Computed values

At the HSE06 hybrid DFT level, the (001) NiSe2 surface (I41/amd) (slab thickness = 9.7 Å) shows a DOS near EF (about ±0.2 eV) of 0.449 states/eV per atom.
At the r2SCAN+rVV10 level, Sr2Sc2Bi2S (I4/mmm) shows an orbital-resolved DOS at EF for Sr 4d (eV⁻¹ per Sr atom) of 0.67, an orbital-resolved DOS at EF for Sc 3d (eV⁻¹ per Sc atom) of 1.39, an orbital-resolved DOS at EF for Bi 6s (eV⁻¹ per Bi atom) of 0.013, an orbital-resolved DOS at EF for Bi 6p (eV⁻¹ per Bi atom) of 0.090 and an orbital-resolved DOS at EF for S 3p (eV⁻¹ per S atom) of 0.059.
According to r2SCAN meta-GGA, Sm2Mo4O15 (P-1) has a bulk-to-shear modulus ratio of 1.90, a longitudinal elastic wave velocity (vl) of 4.73 km/s, a transverse sound velocity of 2.63 km/s, an average sound velocity of 2.93 km/s, a TD of 350 K and an amorphous limit of the lattice thermal conductivity of 0.90 W/(m K).
According to r2SCAN+rVV10, the ML GeS/Sb (0001) interface has an unrelaxed separation energy per unit area of 0.317 J m⁻², an interlayer spacing at the contact of 3.155 Å, a contact work function of 4.297 eV and a ΔE_vac on adding the sheet of 0.065 eV.
At the r2SCAN + spin-orbit coupling level, MnRh3Zn4 (P4/mmm) shows a magnetocrystalline anisotropy coefficient of -1.43 MJ/m³, a magnetocrystalline energy of -0.97 meV per magnetic atom and a μ₀M_spin of 0.43 T.
According to r2SCAN meta-GGA, KNbO3 (Cc) has a low-frequency dielectric constant of 68.6. Experiment gives KNbO3 (perovskite, Amm2) a static permittivity of 700 (298 K).
At the r2SCAN meta-GGA level, Hf2Ni2InBi (I-42d) shows an energy above the convex hull of 0.0 meV/atom, a cohesion energy of 4.92 eV per atom, a density of 11.45 g/cc and a SOC-corrected formation energy of -0.449 eV per atom.
According to r2SCAN+U, Cu6MgOF11 (P1) has an absolute value of the nuclear quadrupole coupling constant of oxygen of 3.39 MHz and a frequency of the uppermost O NQR line of 0.953 MHz.
According to r2SCAN+rVV10, ordered Sc2BiSb0.5As0.5 (P2/m) has a N(EF) of 0.16 per eV per atom.
According to r2SCAN meta-GGA, KNbSiO5 (C2/c) has an electron density-of-states effective mass of 3.6 m₀, a Nc at 300 K of 1.7e+20 cm⁻³, an energy distance from the lowest conduction band to the next of 0.20 eV, a hole effective mass mp* of 3.9 m₀, a m*_DOS,h of 5.7 m₀ and an effective density of states in the valence band at 300 K of 3.4e+20 cm⁻³.
According to Hartree-Fock, ordered Sn0.25Si0.75 (Cmcm) has a calculated smallest direct gap of 6.093 eV.
At the r2SCAN meta-GGA level, Ta4W3Mn (P4/mmm) shows a lightness (L*) of 77, a CIELAB a* of 1, a colour coordinate b* of 0.00 and a CIE 1976 a,b chroma of 1.
According to r2SCAN meta-GGA, Y6As3P2S (C2/m) has a lightness (L*) of 65, a CIELAB a* of -1, a colour coordinate b* of 1 and a CIE 1976 a,b chroma of 1.
At the r2SCAN+U level, CaCrO3 (P-1) shows an effective hole mass 18° away from the [1−10] direction of 2.3 m₀, a hole effective mass at 17° from the normal to the ab plane of 2.8 m₀ and an effective hole mass 7° away from the [110] direction of 13 m₀.
At the r2SCAN meta-GGA level, face-centered cubic Ac shows an ε2^inter(3 eV) of 13 and an ε2^inter(5 eV) of 1.8.
At the r2SCAN+rVV10 level, C6H18O8P2Zn (C2/c) shows an average volume per atom of 9.1 A^3/atom. Measurements on it find a volume of 9.61 Å³/atom (120 K, diffraction).